DFT results

r2SCAN gives CaLaO2(O2) (Cm) a volume of 15.4 Å³ per atom.
PBEsol gives the (11-20) surface of LiBeAs (P63mc) (3.8 Å film) a surface energy of 0.84 J/m².
r2SCAN gives ordered Hf0.5Ti0.5P (P-6m2) a unscreened plasma energy of free electrons of 2.77 eV, a least unscreened plasma energy over polarisations of 2.01 eV, a lowest plasmon of 19.79 eV, a plasmonic quality −ε1/ε2 at 633 nm of 0.07, a sunlight absorbed by an opaque piece of 45 % and a daylight through a 10 nm film of 28 %.
r2SCAN predicts that Bi2WO6 (C2/m) has a mean Bader basin volume (Bi) of 17.8 Å³, a mean Bader basin volume (W) of 8.9 Å³ and a mean Bader basin volume (O) of 13.3 Å³.
r2SCAN predicts that MnScInS3 (Pnma) has a volume of 21.2 Å³ per atom.
r2SCAN gives Zr4AgAuC2 (Amm2) a resistivity times mean free path along worst axis of 24.6 ×10⁻¹⁶ Ω m².
As measured, YAlO3 (P63/mmc) has a volume of 12.34 Å³/atom (diffraction). MACE-MPA-0 (machine-learned potential) predicts that YAlO3 (yttrium monoaluminate) (P63cm) has a volume of 12.0 Å³ per atom.
r2SCAN+rVV10 gives Y6SbTe5 (C2/m) a calculated band gap of 0.00 eV.
r2SCAN+D3(BJ) gives ordered CrS1.5Se0.5 (P3m1) (at 6 GPa) a lowest optical phonon at the zone centre (negative if imaginary) of 46.95 cm⁻¹.
r2SCAN predicts that Co3Zn5 (Cmmm) has a nearest neighbours (Co–Zn) of 2.54 Å.
r2SCAN gives Rh4Pd4Zn6Te (I4mm) a net magnetic moment of 0.00 μB per atom.
r2SCAN+rVV10 gives Ba2Ca2Sb2O (I4/mmm) (at 600 K) a frequency below which heat is carried (50%) of 42 cm-1 and a frequency below which heat is carried (90%) of 155 cm-1.